Calculated properties

Zn7S3Te4 [Imm2], +1.5% shear strain between [001] and [100] by DFT (r2SCAN) -> energy relative to the unstrained cell 0.655 meV/atom, shear stress 0.573 GPa
orthorhombic Ta₆W₅Mo [Immm, No. 71] by HISS -> density of states within about 0.4 eV of the Fermi level 0.658 states/eV per atom
triclinic PuSe₂Br₂ [P1̄, No. 2] by r2SCAN+rVV10 -> exfoliation energy 13.9 meV/Å², exfoliation energy 65 meV/atom, layer ionisation energy 6.19 eV
monoclinic SiO₂ [P2₁/c, No. 14] by DFT (r2SCAN) -> volume 13 Å³ per atom [observed: SiO2 (P3121): volume 12.58 Å³/atom (diffraction)]